Values from experiment

Task: give the experimental result for MnFeCoSi (F-43m, Z = 4, polycrystal, 295 K, X-ray diffraction).
Answer: unit-cell volume 181.1 Å³

Q: What unit-cell volume has been measured for Fe2MoP12 (Pbcn, Z = 4, diffraction)?
A: 863.5 Å³.

Q: What unit-cell volume has been measured for YNi5 (P6/mmm, 6 atoms per cell, diffraction)?
A: 81.5 Å³.

Q: What unit-cell volume has been measured for Ru (P63/mmc, 2 atoms per cell, powder, X-ray diffraction)?
A: 27.09 Å³.

Task: give the experimental result for Sb (R-3m, hexagonal axes, 6 atoms per cell, powder, 298 K).
Answer: unit-cell volume 181.4 Å³

Q: What unit-cell volume has been measured for Ag2Hg7As4I6 (Pa-3, Z = 4, diffraction)?
A: 2252 Å³.

Task: give the experimental result for La2Fe2S5 (Cmc21, 36 atoms per cell, diffraction).
Answer: unit-cell volume 750.8 Å³

Task: give the experimental result for LuAsO4 (I41/amd, 24 atoms per cell, diffraction).
Answer: unit-cell volume 300.7 Å³

Q: What unit-cell volume has been measured for RbI (NaCl type, Fm-3m, 8 atoms per cell)?
A: 396.4 Å³.

Task: give the experimental result for Sb2S3 (Pnma, 20 atoms per cell, diffraction).
Answer: unit-cell volume 487.2 Å³

Task: give the experimental result for BaTiCu4P4O17 (P4212, 54 atoms per cell, 294 K, diffraction).
Answer: unit-cell volume 656.6 Å³

Q: What unit-cell volume has been measured for TeO2 (P42/mnm, 6 atoms per cell, diffraction)?
A: 87.01 Å³.

Q: What unit-cell volume has been measured for C (2H-graphite, P63/mmc, 4 atoms per cell)?
A: 35.54 Å³.

Q: What unit-cell volume has been measured for YbH2 (Fm-3m, 12 atoms per cell, diffraction)?
A: 145.5 Å³.

Task: give the experimental result for Li3PS4 (Pmn21, 16 atoms per cell, powder, synchrotron X-ray diffraction).
Answer: unit-cell volume 309.1 Å³

Task: give the experimental result for Sc(FeGe)6 (P6/mmm, Z = 1, 300 K, powder neutron diffraction).
Answer: unit-cell volume 177.6 Å³

Q: What unit-cell volume has been measured for Cs2PoI6 (cubic, Fm-3m, 36 atoms per cell)?
A: 1601 Å³.

Q: What unit-cell volume has been measured for AlPO4 (trigonal alpha-berlinite (alpha-quartz type), P3221, Z = 3, powder XRD)?
A: 232.2 Å³.

Task: give the experimental result for RbMnF3 (cubic perovskite, Pm-3m, 5 atoms per cell).
Answer: unit-cell volume 76.33 Å³

Q: What unit-cell volume has been measured for DyBi (NaCl type, Fm-3m, 8 atoms per cell)?
A: 244 Å³.

Q: What unit-cell volume has been measured for CsGaP3HO10 (P2/c, 32 atoms per cell, 295 K, diffraction)?
A: 459.5 Å³.

Task: give the experimental result for AgH8C3NCl2 (P21/c, 60 atoms per cell, 293 K, diffraction).
Answer: unit-cell volume 672 Å³

Q: What unit-cell volume has been measured for PPb2IO7 (P21/c, 44 atoms per cell, 293 K, diffraction)?
A: 660.6 Å³.

Q: What unit-cell volume has been measured for Ti2InN (P63/mmc, Z = 2, powder, X-ray diffraction)?
A: 115 Å³.

Task: give the experimental result for C10H10Cl4N2O2U (P-1, Z = 1, 298 K, diffraction).
Answer: unit-cell volume 381.6 Å³

Task: give the experimental result for Li2SbAu (F-43m, Z = 4, diffraction).
Answer: unit-cell volume 267.3 Å³

Task: give the experimental result for Pr4Se3N2 (C2/c, Z = 4, diffraction).
Answer: unit-cell volume 867.7 Å³

Task: give the experimental result for BaLa2MnS5 (I4/mcm, 36 atoms per cell, diffraction).
Answer: unit-cell volume 886.1 Å³

Q: What unit-cell volume has been measured for Ar (fcc, Fm-3m, 4 atoms per cell)?
A: 150.6 Å³.

Q: What unit-cell volume has been measured for Bi2O3 (P21/c, Z = 4, diffraction)?
A: 329.4 Å³.

Q: What unit-cell volume has been measured for K6MnTe4 (P63mc, 22 atoms per cell, diffraction)?
A: 864.7 Å³.

Q: What unit-cell volume has been measured for Ta3P (Ti3P type, P42/n, Z = 8)?
A: 516.8 Å³.